Computed values

DFT-r2SCAN predicts that AcPtSi (I41md) has a volume of 23.8 Å³/atom.
PET-MAD-S 1.6 (machine-learned potential) gives rock-salt BaTe (Fm-3m) (+0.75% uniaxial strain along [001]) a volume of 43.9 Å³/atom. As measured, unstrained BaTe (Fm-3m) has a volume of 42.62 Å³/atom (diffraction).
DFT-r2SCAN gives delafossite CuRhO2 (R-3m) a volume of 11.7 Å³/atom. Experimentally, CuRhO2 (R-3m) has a volume of 11.71 Å³/atom (diffraction).
DFT-r2SCAN gives HfTaN2 (P63/mmc) a volume of 11.1 Å³/atom.
r2SCAN+rVV10 predicts that GdTe2O5Cl (Pmma) has a volume of 14.2 Å³/atom.
DFT-r2SCAN gives YAuSi (P-6m2) a volume of 20.8 Å³/atom. As measured, YAuSi (P63mc) has a volume of 20.03 Å³/atom (diffraction).
DFT-r2SCAN gives NaBaScSi2O7 (P21/m) a volume of 13.4 Å³/atom. As measured, it has a volume of 13.35 Å³/atom (diffraction).
DFT-r2SCAN predicts that RbMg2As2H (I4mm) has a volume of 24.1 Å³/atom.
r2SCAN+U predicts that CsCoO2 (C2/c) has a volume of 19.3 Å³/atom.
r2SCAN+rVV10 predicts that Li3Ag9Au4Te8 (C2) has a volume of 23.1 Å³/atom.
DFT-PBEsol gives Si3C2Ge (Imm2) (-4.5% biaxial strain in the (001) plane) a volume of 12.2 Å³/atom.
r2SCAN+U gives Li2CoO2F (R3m) (no spin) a volume of 8.2 Å³/atom.
PET-OMAD-S (machine-learned potential) gives RhPtAl2 (P4/mmm) a volume of 13.7 Å³/atom.
DFT-r2SCAN gives RbY3S4 (R-3m) a volume of 24.0 Å³/atom.
MEAM (force field) predicts that rock-salt titanium nitride (Fm-3m) (uniaxial strain ε = -3.6% along [110]) has a volume of 9.4 Å³/atom. In experiments on unstrained TiN (Fm-3m), the volume is 9.49 Å³/atom (diffraction).
DFT-HSE06 predicts that inverse perovskite Ba3SiO has a volume of 30.8 Å³/atom.
DFT-r2SCAN gives Ga3AsP2 (Imm2) a volume of 21.0 Å³/atom.
DFT-r2SCAN gives Li10Ca3O5(BO3)2 (C2/m) a volume of 9.9 Å³/atom.
DFT-PBEsol gives antifluorite Na2S (Fm-3m) a volume of 22.9 Å³/atom. Measurements on it find a volume of 23.39 Å³/atom (diffraction).
PET-OMat-S (machine-learned potential) predicts that SrBi2O6 (P-31m) has a volume of 16.8 Å³/atom. When it is measured, the volume is 15.77 Å³/atom (diffraction).
r2SCAN+rVV10 predicts that BaSbO2I (Cmcm) has a volume of 24.1 Å³/atom.
PBE+D3(BJ) gives Sb4S3Te3 (C2/m) (at 3 GPa) a volume of 26.4 Å³/atom.
PET-OMAD-S (machine-learned potential) gives MAX-phase Ti2AlN (under biaxial strain of -1.2% in the (0001) plane) a volume of 12.6 Å³/atom.
rev-vdW-DF2 predicts that B2 rhodium aluminide (Pm-3m) (1.5 GPa) has a volume of 13.4 Å³/atom.